P4132 Nb3Al2C(110) on P4mm BaTiO3(110); r2SCAN+rVV10; shortest film–substrate distance: 1.77 angstrom; interface dipole: 0.447 eV
MnGe (space group Pm-3m), cell parameters taken from MnSi; r2SCAN+SOC; magnetic moment: 0.4 μB/atom [experiment: unstrained MnGe (B20, P213): saturation moment per atom = 0.95 μB (in a saturating field, 5 K, approximate; field-induced technical saturation above about 13 T, helimagnet, magnetization curves)]
Ir3Sc on amorphous SiO2; r2SCAN with HSE06 band edges (remark: a learned potential made the glass; doubtful); barrier height ΦBp: 5.488 eV
Co2Fe (space group Cmmm); r2SCAN meta-GGA; average net Bader charge per Fe atom: 0.19 e; average net Bader charge per Co atom: -0.10 e
AlRu4Nb3 (space group I4/mmm); r2SCAN+SOC; volume: 15 Å³ per atom
CdAg2SiSe4 (space group I-42m), antisite cadmium on the silver sublattice (Cd_Ag), at the allowed chemical potentials that minimize its formation energy; r2SCAN+rVV10 with HSE06 band edges; formation energy with the Fermi level at midgap: 0.27 eV
Eu2Li2Te2HF (space group P-4m2), 1 + 1 superlattice; r2SCAN meta-GGA; magnetic moment: 1.8 μB/atom
D022 Al3V, +1% equibiaxial strain in (110), other strain components zero; GGA-PBEsol; lowest optical-branch frequency at the BZ center (negative for an imaginary mode): 213.0 cm-1
SmCsSiS4 (space group P212121), terbium atom occupying a samarium lattice site (Tb_Sm), at the allowed chemical potentials that minimize its formation energy; r2SCAN+rVV10 with HSE06 band edges; defect formation energy of the 0 charge state for EF at the valence band edge: -0.01 eV
CrAlNa2O4 (space group P2/m); r2SCAN+U; Al 3p PDOS per atom integrated over occupied states: 0.7; centroid of the occupied Al 3p PDOS (E_VBM = 0): -4.46 eV; Cr 3d PDOS per atom integrated over occupied states: 4.1; centroid of the occupied Cr 3d PDOS (E_VBM = 0): -2.00 eV; O 2p PDOS per atom integrated over occupied states: 5.2; centroid of the occupied O 2p PDOS (E_VBM = 0): -3.19 eV
Ni7W (space group P-6m2); r2SCAN meta-GGA; volume: 11 Å³ per atom
In3Pt4Y2Si (space group P-4m2); r2SCAN meta-GGA; DOS at the Fermi level: 0.32 per eV per atom
GeO (010) (space group Pca21), terminated by Ge over O, from the bulk band edges; r2SCAN+rVV10; surface electron affinity: 3.0 eV
GdTiO3 (space group Pnma); r2SCAN meta-GGA; magnetic moment: 1.6 μB/atom [experiment: saturation moment per atom = 1.2 μB (single crystal, magnetometry)]
FeMnNbTi (space group P4mm); r2SCAN meta-GGA; volume: 14 Å³ per atom
ZnPtMg2 (space group Cmcm); r2SCAN meta-GGA; bare Drude plasma energy: 5.37 eV; smallest eigenvalue of the unscreened plasma frequency tensor: 5.13 eV; LSPR quality factor −ε′/ε″ (λ = 633 nm): 0.56; solar absorptance αs (opaque): 31 %; luminous transmittance of a 10 nm thick film: 23 %; mean interband ε″ (800–2500 nm): 39